Calculated properties

* Hf$_{2}$ZrTaO$_{8}$ (Amm2): MACE-MPA-0 (machine-learned potential) min. optical phonon freq. at Γ (imag. as negative) -86.66 cm^-1
* TiTaRu$_{2}$ (P-6m2): PBEsol min. optical phonon freq. at Γ (imag. as negative) -47.00 cm^-1
* gallium(III) nitride: PBEsol min. optical phonon freq. at Γ (imag. as negative) 137.9 cm^-1, average lattice thermal conductivity at 300 K 222.2 W/mK, κ$_{L}$ perpendicular to c at 300 K 223.8 W/mK, κ$_{L}$,c(300 K) 218.9 W/mK, direction-averaged lattice contribution to the thermal conductivity at 300 K with every element isotopically pure 301.6 W/mK [measured: thermal conductivity = 2.3 W/(cm K) (wurtzite, 298 K), thermal conductivity = 2 W/(cm K) (single crystal, 1e+18 carriers per cm³, in the basal plane, 298 K, n-type, laser flash), thermal conductivity = 2 W/(cm K), or 200 W/(m K) (single crystal, 1e+18 carriers per cm³, along c, 298 K, n-type, laser flash)]
* rhombohedral graphite (carbon) (R-3m), +1.5% equibiaxial strain in (0001): vdW-DF-cx min. optical phonon freq. at Γ (imag. as negative) 796.5 cm^-1
* MoGeSi (P4/mmm): SevenNet-l3i5 (machine-learned potential) min. optical phonon freq. at Γ (imag. as negative) 115.0 cm^-1
* zinc-blende GaAs (F-43m), +3% biaxial strain in the (111) plane: PBEsol min. optical phonon freq. at Γ (imag. as negative) 247.3 cm^-1
* TaWCo$_{6}$ (P-6m2): r²SCAN min. optical phonon freq. at Γ (imag. as negative) 107.7 cm^-1
* LiBePS$_{4}$ (I-4): PET-OMat-S (machine-learned potential) min. optical phonon freq. at Γ (imag. as negative) 110.8 cm^-1, average lattice thermal conductivity at 300 K 7.129 W/mK, κ$_{L}$ perpendicular to c at 300 K 7.043 W/mK, κ$_{L}$,c(300 K) 7.300 W/mK, direction-averaged lattice contribution to the thermal conductivity at 300 K with every element isotopically pure 7.182 W/mK
* TiSiC$_{2}$ (P3m1), +1.6% equibiaxial strain in (11-20): MACE-MPA-0 (machine-learned potential) min. optical phonon freq. at Γ (imag. as negative) 187.4 cm^-1
* PbAl$_{2}$ZrO$_{6}$ (P4/mmm): SCAN min. optical phonon freq. at Γ (imag. as negative) -249.2 cm^-1
* fluorite-type CoSi2 (Fm-3m), +1.5% uniaxial strain along [001], other dimensions held: PET-MAD-S 1.6 (machine-learned potential) min. optical phonon freq. at Γ (imag. as negative) 283.2 cm^-1
* Bi2Pd (I4/mmm): vdW-DF-C09 min. optical phonon freq. at Γ (imag. as negative) 46.07 cm^-1
* Hf$_{2}$Li (I4/mmm): PBEsol min. optical phonon freq. at Γ (imag. as negative) 128.4 cm^-1
* half-Heusler LiCdP: PBEsol min. optical phonon freq. at Γ (imag. as negative) 212.2 cm^-1
* AlWCN (P3m1): PET-OMAD-S (machine-learned potential) min. optical phonon freq. at Γ (imag. as negative) 109.7 cm^-1
* Si$_{2}$GeSn (Pmm2): rev-vdW-DF2 min. optical phonon freq. at Γ (imag. as negative) 74.80 cm^-1
* BaMg$_{2}$Sb$_{2}$ (P-3m1): PBEsol min. optical phonon freq. at Γ (imag. as negative) 69.82 cm^-1, average lattice thermal conductivity at 300 K 6.178 W/mK, κ$_{L}$ perpendicular to c at 300 K 6.368 W/mK, κ$_{L}$,c(300 K) 5.800 W/mK, direction-averaged lattice contribution to the thermal conductivity at 300 K with every element isotopically pure 6.294 W/mK
* nickel disilicide (Fm-3m): PBE min. optical phonon freq. at Γ (imag. as negative) 300.9 cm^-1
* LiCuO$_{2}$ (C2/m): PBEsol min. optical phonon freq. at Γ (imag. as negative) 156.4 cm^-1, average lattice thermal conductivity at 300 K 15.65 W/mK, direction-averaged lattice contribution to the thermal conductivity at 300 K with every element isotopically pure 15.87 W/mK
* TiRu$_{3}$Ta$_{2}$ (P-3m1): PBEsol min. optical phonon freq. at Γ (imag. as negative) 70.99 cm^-1
* Al$_{3}$P$_{2}$As (Imm2): PET-MAD-S 1.6 (machine-learned potential) min. optical phonon freq. at Γ (imag. as negative) 116.5 cm^-1, average lattice thermal conductivity at 300 K 52.96 W/mK, direction-averaged lattice contribution to the thermal conductivity at 300 K with every element isotopically pure 52.96 W/mK
* lithium zirconium nitride (P-3m1), uniaxial strain ∥ [11-20]: -1%: PBEsol min. optical phonon freq. at Γ (imag. as negative) 210.7 cm^-1, average lattice thermal conductivity at 300 K 14.42 W/mK, κ$_{L}$ perpendicular to c at 300 K 17.83 W/mK, κ$_{L}$,c(300 K) 7.597 W/mK, direction-averaged lattice contribution to the thermal conductivity at 300 K with every element isotopically pure 14.82 W/mK
* AuAg$_{2}$Ga (P-6m2): PET-OMat-S (machine-learned potential) min. optical phonon freq. at Γ (imag. as negative) 45.87 cm^-1
* CdZnS$_{2}$ (P-4m2), +2.4% equibiaxial strain in (001): RPBE min. optical phonon freq. at Γ (imag. as negative) 71.39 cm^-1
* hexagonal close-packed titanium, -2.4% equibiaxial strain in (0001): r²SCAN min. optical phonon freq. at Γ (imag. as negative) 138.9 cm^-1, phonon resistivity ρ$_{ph}$ perpendicular to c at T = 300 K 44.34 micro-ohm cm, 300 K lattice-scattering resistivity along c 40.40 micro-ohm cm, total EPC strength λ 0.486, electronic mean free path at T = 300 K 3.233 nm [measured: unstrained Ti (P63/mmc): resistivity = 48 μΩ cm (single crystal, along c, 273 K); unstrained Ti (hcp, P63/mmc): electron–phonon coupling constant = 0.38; unstrained Ti (α, hexagonal close-packed, P63/mmc): resistivity = 45.35 μΩ cm (single crystal, in the basal plane, 298 K)]
* hexagonal WC (P-6m2), +0.75% biaxial strain in the (10-10) plane: r²SCAN min. optical phonon freq. at Γ (imag. as negative) 547.3 cm^-1
* antifluorite beryllium carbide, -3% equibiaxial strain in (001): PBEsol min. optical phonon freq. at Γ (imag. as negative) 692.7 cm^-1, average lattice thermal conductivity at 300 K 149.7 W/mK, κ$_{L}$ perpendicular to c at 300 K 148.9 W/mK, κ$_{L}$,c(300 K) 151.4 W/mK, direction-averaged lattice contribution to the thermal conductivity at 300 K with every element isotopically pure 152.1 W/mK [measured: unstrained Be2C (CaF2 type, Fm-3m): thermal conductivity = 21 W/(m K); unstrained Be2C (Fm-3m): thermal conductivity = 20.9 W/(m K) (ceramic, 293 to 697 K, hot-pressed or sintered); unstrained Be2C (cubic, Fm-3m): thermal conductivity = 21 W/(m K) (293 K)]
* hcp cadmium metal, external pressure of 2 GPa: PBE+D4 min. optical phonon freq. at Γ (imag. as negative) 46.43 cm^-1
* LiPb2Sn (Fm-3m): PBEsol min. optical phonon freq. at Γ (imag. as negative) 54.91 cm^-1
* SrMg$_{2}$Sb$_{2}$ (P-3m1): PBEsol min. optical phonon freq. at Γ (imag. as negative) 74.65 cm^-1, ε$_{∞}$ (isotropic average) 10.25, average lattice thermal conductivity at 300 K 6.299 W/mK, κ$_{L}$ perpendicular to c at 300 K 6.394 W/mK, κ$_{L}$,c(300 K) 6.108 W/mK, direction-averaged lattice contribution to the thermal conductivity at 300 K with every element isotopically pure 6.396 W/mK
* MgAl$_{2}$Se$_{4}$ (Fd-3m): PET-MAD-S 1.6 (machine-learned potential) min. optical phonon freq. at Γ (imag. as negative) 91.63 cm^-1, average lattice thermal conductivity at 300 K 7.350 W/mK, direction-averaged lattice contribution to the thermal conductivity at 300 K with every element isotopically pure 7.530 W/mK
* B3Al3PSb5 (P3m1): PET-MAD-S 1.6 (machine-learned potential) min. optical phonon freq. at Γ (imag. as negative) 39.16 cm^-1